Simulation summary

compound  symmetry  method  result  measured
YKSiS4  P21, #4  DFT (r2SCAN)  constant-volume heat capacity at 50 K 44.8 J/(mol K); constant-volume heat capacity at 100 K 93.1 J/(mol K); constant-volume heat capacity at 200 K 136.5 J/(mol K); constant-volume heat capacity at 298 K 154.0 J/(mol K); constant-volume heat capacity at 600 K 168.7 J/(mol K); constant-volume heat capacity at 1000 K 172.2 J/(mol K)  -
Mn2SrP2  I4/mmm, #139  DFT (r2SCAN)  constant-volume heat capacity at 50 K 31.5 J/(mol K); constant-volume heat capacity at 100 K 70.0 J/(mol K); constant-volume heat capacity at 200 K 104.0 J/(mol K); constant-volume heat capacity at 298 K 114.5 J/(mol K); constant-volume heat capacity at 600 K 122.0 J/(mol K); constant-volume heat capacity at 1000 K 123.5 J/(mol K)  -
tetragonal Mn3Ge  I4/mmm  DFT (r2SCAN)  constant-volume heat capacity at 50 K 15.6 J/(mol K); constant-volume heat capacity at 100 K 53.2 J/(mol K); constant-volume heat capacity at 200 K 83.6 J/(mol K); constant-volume heat capacity at 298 K 92.0 J/(mol K); constant-volume heat capacity at 600 K 97.6 J/(mol K)  -
PdAg2F4  I4/mmm, #139  DFT (r2SCAN)  constant-volume heat capacity at 50 K 63.7 J/(mol K); constant-volume heat capacity at 100 K 105.0 J/(mol K); constant-volume heat capacity at 200 K 142.1 J/(mol K); constant-volume heat capacity at 298 K 156.8 J/(mol K); constant-volume heat capacity at 600 K 169.4 J/(mol K); constant-volume heat capacity at 1000 K 172.9 J/(mol K)  -
RbKHg2As2  P-3m1  r2SCAN+rVV10  constant-volume heat capacity at 50 K 87.0 J/(mol K); constant-volume heat capacity at 100 K 124.8 J/(mol K); constant-volume heat capacity at 200 K 142.2 J/(mol K); constant-volume heat capacity at 298 K 146.4 J/(mol K); constant-volume heat capacity at 600 K 148.8 J/(mol K); constant-volume heat capacity at 1000 K 149.4 J/(mol K)  -
InGaVF6  P312  r2SCAN+U  constant-volume heat capacity at 50 K 53.1 J/(mol K); constant-volume heat capacity at 100 K 99.9 J/(mol K); constant-volume heat capacity at 200 K 163.8 J/(mol K); constant-volume heat capacity at 298 K 191.7 J/(mol K); constant-volume heat capacity at 600 K 215.1 J/(mol K); constant-volume heat capacity at 1000 K 221.4 J/(mol K)  -
EuZn2As2  P-3m1  DFT (r2SCAN)  constant-volume heat capacity at 50 K 49.0 J/(mol K); constant-volume heat capacity at 100 K 91.5 J/(mol K); constant-volume heat capacity at 200 K 114.5 J/(mol K); constant-volume heat capacity at 298 K 120.0 J/(mol K); constant-volume heat capacity at 600 K 123.5 J/(mol K); constant-volume heat capacity at 1000 K 124.5 J/(mol K)  heat capacity = 124 J/(mol K) (single crystal, 300 K, relaxation calorimetry)
Ge3O4  P42/mbc, #135  DFT (r2SCAN)  constant-volume heat capacity at 50 K 21.0 J/(mol K); constant-volume heat capacity at 100 K 55.3 J/(mol K); constant-volume heat capacity at 200 K 107.1 J/(mol K); constant-volume heat capacity at 298 K 135.1 J/(mol K); constant-volume heat capacity at 600 K 162.4 J/(mol K); constant-volume heat capacity at 1000 K 170.1 J/(mol K)  -
thulium oxysulfide (Tm2O2S)  P-3m1, #164  DFT (r2SCAN)  constant-volume heat capacity at 50 K 20.5 J/(mol K); constant-volume heat capacity at 100 K 51.0 J/(mol K); constant-volume heat capacity at 200 K 88.0 J/(mol K); constant-volume heat capacity at 298 K 104.5 J/(mol K); constant-volume heat capacity at 600 K 119.0 J/(mol K); constant-volume heat capacity at 1000 K 122.5 J/(mol K)  -
InCu2BiSe4  I-42m, #121  r2SCAN+rVV10  constant-volume heat capacity at 50 K 90.4 J/(mol K); constant-volume heat capacity at 100 K 150.4 J/(mol K); constant-volume heat capacity at 200 K 184.8 J/(mol K); constant-volume heat capacity at 298 K 192.8 J/(mol K); constant-volume heat capacity at 600 K 197.6 J/(mol K); constant-volume heat capacity at 1000 K 199.2 J/(mol K)  -
Ca2Al(SO4)2ClF2·4H2O  I4/m  DFT (r2SCAN)  constant-volume heat capacity at 50 K 78 J/(mol K); constant-volume heat capacity at 100 K 182 J/(mol K); constant-volume heat capacity at 200 K 316 J/(mol K); constant-volume heat capacity at 298 K 406 J/(mol K); constant-volume heat capacity at 600 K 538 J/(mol K); constant-volume heat capacity at 1000 K 602 J/(mol K)  -
SrCo3P4O14  P21/c, #14  r2SCAN+U  constant-volume heat capacity at 50 K 51 J/(mol K); constant-volume heat capacity at 100 K 152 J/(mol K); constant-volume heat capacity at 200 K 284 J/(mol K); constant-volume heat capacity at 298 K 363 J/(mol K); constant-volume heat capacity at 600 K 475 J/(mol K); constant-volume heat capacity at 1000 K 519 J/(mol K)  -
lanthanum oxyorthosilicate (La2SiO5)  C2/c, #15  DFT (r2SCAN)  constant-volume heat capacity at 50 K 30.4 J/(mol K); constant-volume heat capacity at 100 K 72.0 J/(mol K); constant-volume heat capacity at 200 K 123.2 J/(mol K); constant-volume heat capacity at 298 K 150.4 J/(mol K); constant-volume heat capacity at 600 K 182.4 J/(mol K); constant-volume heat capacity at 1000 K 192.8 J/(mol K)  -
potassium nickel trichloride (KNiCl3)  P63cm, #185  r2SCAN+U  constant-volume heat capacity at 50 K 45.0 J/(mol K); constant-volume heat capacity at 100 K 85.0 J/(mol K); constant-volume heat capacity at 200 K 111.5 J/(mol K); constant-volume heat capacity at 298 K 118.5 J/(mol K); constant-volume heat capacity at 600 K 123.0 J/(mol K); constant-volume heat capacity at 1000 K 124.0 J/(mol K)  -
NaH6TeO6F  R3, #146  r2SCAN+rVV10  constant-volume heat capacity at 50 K 32 J/(mol K); constant-volume heat capacity at 100 K 81 J/(mol K); constant-volume heat capacity at 200 K 150 J/(mol K); constant-volume heat capacity at 298 K 198 J/(mol K); constant-volume heat capacity at 600 K 273 J/(mol K); constant-volume heat capacity at 1000 K 315 J/(mol K)  -
C2H6AlBr3Te  Pbcm, #57  r2SCAN+rVV10  constant-volume heat capacity at 50 K 82 J/(mol K); constant-volume heat capacity at 100 K 124 J/(mol K); constant-volume heat capacity at 200 K 162 J/(mol K); constant-volume heat capacity at 298 K 186 J/(mol K); constant-volume heat capacity at 600 K 233 J/(mol K); constant-volume heat capacity at 1000 K 266 J/(mol K)  -
copper germanate (CuGeO3)  C2/m, #12  r2SCAN+rVV10  constant-volume heat capacity at 50 K 14.0 J/(mol K); constant-volume heat capacity at 100 K 37.5 J/(mol K); constant-volume heat capacity at 200 K 71.0 J/(mol K); constant-volume heat capacity at 298 K 91.0 J/(mol K); constant-volume heat capacity at 600 K 113.5 J/(mol K); constant-volume heat capacity at 1000 K 120.5 J/(mol K)  -
InAuSr  Pnma, #62  DFT (r2SCAN)  constant-volume heat capacity at 50 K 44.4 J/(mol K); constant-volume heat capacity at 100 K 64.5 J/(mol K); constant-volume heat capacity at 200 K 72.0 J/(mol K); constant-volume heat capacity at 298 K 73.5 J/(mol K); constant-volume heat capacity at 600 K 74.4 J/(mol K); constant-volume heat capacity at 1000 K 74.7 J/(mol K)  -
C14 Be2Cr  -  DFT (r2SCAN)  constant-volume heat capacity at 50 K 1.8 J/(mol K); constant-volume heat capacity at 100 K 12.6 J/(mol K); constant-volume heat capacity at 200 K 36.0 J/(mol K); constant-volume heat capacity at 298 K 51.3 J/(mol K); constant-volume heat capacity at 600 K 67.5 J/(mol K); constant-volume heat capacity at 1000 K 72.0 J/(mol K)  -
rubidium lithium molybdate (RbLiMoO4)  Cc, #9  DFT (r2SCAN)  constant-volume heat capacity at 50 K 43.4 J/(mol K); constant-volume heat capacity at 100 K 73.5 J/(mol K); constant-volume heat capacity at 200 K 111.3 J/(mol K); constant-volume heat capacity at 298 K 133.0 J/(mol K); constant-volume heat capacity at 600 K 159.6 J/(mol K); constant-volume heat capacity at 1000 K 168.7 J/(mol K)  -
Bi2GeO5  Cmc21  DFT (r2SCAN)  constant-volume heat capacity at 50 K 42.4 J/(mol K); constant-volume heat capacity at 100 K 83.2 J/(mol K); constant-volume heat capacity at 200 K 133.6 J/(mol K); constant-volume heat capacity at 298 K 159.2 J/(mol K); constant-volume heat capacity at 600 K 186.4 J/(mol K); constant-volume heat capacity at 1000 K 194.4 J/(mol K)  -
HfAsO4F  C2/m, #12  DFT (r2SCAN)  constant-volume heat capacity at 50 K 20.3 J/(mol K); constant-volume heat capacity at 100 K 56.7 J/(mol K); constant-volume heat capacity at 200 K 104.3 J/(mol K); constant-volume heat capacity at 298 K 128.8 J/(mol K); constant-volume heat capacity at 600 K 158.2 J/(mol K); constant-volume heat capacity at 1000 K 168.0 J/(mol K)  -
Y2RhSbO7  Imma  DFT (r2SCAN)  constant-volume heat capacity at 50 K 24 J/(mol K); constant-volume heat capacity at 100 K 78 J/(mol K); constant-volume heat capacity at 200 K 162 J/(mol K); constant-volume heat capacity at 298 K 208 J/(mol K); constant-volume heat capacity at 600 K 254 J/(mol K); constant-volume heat capacity at 1000 K 266 J/(mol K)  -
Cr2O5P  C2/c, #15  r2SCAN+U  constant-volume heat capacity at 50 K 15.2 J/(mol K); constant-volume heat capacity at 100 K 48.8 J/(mol K); constant-volume heat capacity at 200 K 102.4 J/(mol K); constant-volume heat capacity at 298 K 133.6 J/(mol K); constant-volume heat capacity at 600 K 175.2 J/(mol K); constant-volume heat capacity at 1000 K 189.6 J/(mol K)  -
Tm2MgSe4  Fd-3m  r2SCAN+rVV10  constant-volume heat capacity at 50 K 63.0 J/(mol K); constant-volume heat capacity at 100 K 121.8 J/(mol K); constant-volume heat capacity at 200 K 157.5 J/(mol K); constant-volume heat capacity at 298 K 166.6 J/(mol K); constant-volume heat capacity at 600 K 172.2 J/(mol K); constant-volume heat capacity at 1000 K 173.6 J/(mol K)  -
CuS2O5  C2/c, #15  r2SCAN+rVV10  constant-volume heat capacity at 50 K 32.0 J/(mol K); constant-volume heat capacity at 100 K 63.2 J/(mol K); constant-volume heat capacity at 200 K 112.0 J/(mol K); constant-volume heat capacity at 298 K 140.0 J/(mol K); constant-volume heat capacity at 600 K 176.8 J/(mol K); constant-volume heat capacity at 1000 K 190.4 J/(mol K)  -
germanium diiodide (GeI2)  P63mc, #186  r2SCAN+rVV10  constant-volume heat capacity at 50 K 48.9 J/(mol K); constant-volume heat capacity at 100 K 66.0 J/(mol K); constant-volume heat capacity at 200 K 72.3 J/(mol K); constant-volume heat capacity at 298 K 73.8 J/(mol K); constant-volume heat capacity at 600 K 74.4 J/(mol K); constant-volume heat capacity at 1000 K 74.7 J/(mol K)  -
Sc2Rb3Cl9  R-3c, #167  r2SCAN+rVV10  constant-volume heat capacity at 50 K 150 J/(mol K); constant-volume heat capacity at 100 K 242 J/(mol K); constant-volume heat capacity at 200 K 309 J/(mol K); constant-volume heat capacity at 298 K 329 J/(mol K); constant-volume heat capacity at 600 K 344 J/(mol K); constant-volume heat capacity at 1000 K 347 J/(mol K)  -
Ir7Sc4Ge6  Im-3m, #229  DFT (r2SCAN)  constant-volume heat capacity at 50 K 114 J/(mol K); constant-volume heat capacity at 100 K 265 J/(mol K); constant-volume heat capacity at 200 K 371 J/(mol K); constant-volume heat capacity at 298 K 398 J/(mol K); constant-volume heat capacity at 600 K 418 J/(mol K); constant-volume heat capacity at 1000 K 422 J/(mol K)  -
Ca2Co3O8  P-1  r2SCAN+U  constant-volume heat capacity at 50 K 17 J/(mol K); constant-volume heat capacity at 100 K 69 J/(mol K); constant-volume heat capacity at 200 K 170 J/(mol K); constant-volume heat capacity at 298 K 233 J/(mol K); constant-volume heat capacity at 600 K 296 J/(mol K); constant-volume heat capacity at 1000 K 313 J/(mol K)  -
spinel Cr4FeCuS8  -  DFT (r2SCAN)  constant-volume heat capacity at 50 K 45 J/(mol K); constant-volume heat capacity at 100 K 148 J/(mol K); constant-volume heat capacity at 200 K 267 J/(mol K); constant-volume heat capacity at 298 K 308 J/(mol K); constant-volume heat capacity at 600 K 339 J/(mol K); constant-volume heat capacity at 1000 K 346 J/(mol K)  -
CsBeAsO4  Pna21  DFT (r2SCAN)  constant-volume heat capacity at 50 K 32.9 J/(mol K); constant-volume heat capacity at 100 K 60.9 J/(mol K); constant-volume heat capacity at 200 K 98.7 J/(mol K); constant-volume heat capacity at 298 K 123.2 J/(mol K); constant-volume heat capacity at 600 K 156.1 J/(mol K); constant-volume heat capacity at 1000 K 167.3 J/(mol K)  -